r²SCAN+rVV10 run on Pb2HgCl6 in No. 189 finished: decomposition energy (negative if stable) = 71 meV atom⁻¹
LAK run on carobbiite (KF) finished: calculated minimum vertical band gap = 6.715 eV [lab value: band gap 11.0 eV]
optB86b-vdW run on LaYSe4 in No. 99 finished: net magnetic moment μ = 0.0 μB per atom
r2SCAN meta-GGA run on rock salt SnP finished: average DOS within approximately ±0.2 eV of the Fermi level = 0.309 states/eV per atom, average Fermi velocity = 14.18 10⁵ m/s, direction-averaged Drude plasma frequency = 8.796 eV, ρ_0λ averaged over transport directions = 9.231 10⁻¹⁶ Ω m²
GGA-PBEsol run on Ca2YF7 in No. 2 finished: density = 4.03 g/cm³
MACE-MPA-0+D3(BJ) (machine-learned potential) run on rock-salt CaS in Fm-3m, +2% uniaxial strain along [001] finished: volume = 23 Å³/atom [lab value: unstrained CaS (Fm-3m): volume 23.03 Å³/atom (diffraction)]
r2SCAN meta-GGA run on ScTaO4 in Cmc21, +3% uniaxial strain along [010] finished: calculated VBM–CBM gap = 3.8 eV
SCAN run on Al2AsSb in P-4m2, -1.2% uniaxial strain along [001] finished: calculated minimum vertical band gap = 0.990 eV
r2SCAN meta-GGA run on Mn5Be2P in No. 140 finished: volume = 12 Å³/atom
r2SCAN meta-GGA run on Cs2TiP2 in No. 72 finished: density = 3.52 g/cm³, decomposition energy (negative if stable) = -65 meV atom⁻¹, energy of cohesion = 3.39 eV per atom
GGA-PBEsol run on marcasite FeTe2 in Pnnm (remark: doubtful) finished: average DOS within approximately ±0.2 eV of the Fermi level = 0.113 states/eV per atom
GGA-PBE run on Rb2Au3In in Pmma finished: volume = 30 Å³/atom
r²SCAN+rVV10 with independent particles and HSE06's gap, where absorption reaches 1 per μm run on ordered SnBr1.75Cl0.25 in No. 6 (remark: by direct transitions alone, 0.13 eV above the indirect gap) finished: E(α = 1 μm⁻¹) = 3.53 eV
a test of r²SCAN's magnetic order (no splitting calculated) run on NaOsSiO5 in No. 15 finished: mean altermagnetic spin-splitting energy calculated with the HSE06 hybrid functional = 0.000 eV
r²SCAN+rVV10 run on Re2S4Cl5 in No. 1 finished: maximum local spin moment = 0.868 μ_B
r2SCAN meta-GGA run on orthorhombic MgGeN2 in No. 33 finished: calculated VBM–CBM gap = 3.4 eV [lab value: MgGeN2 (Pna21): band gap 4.28 eV (film, optical transmittance)]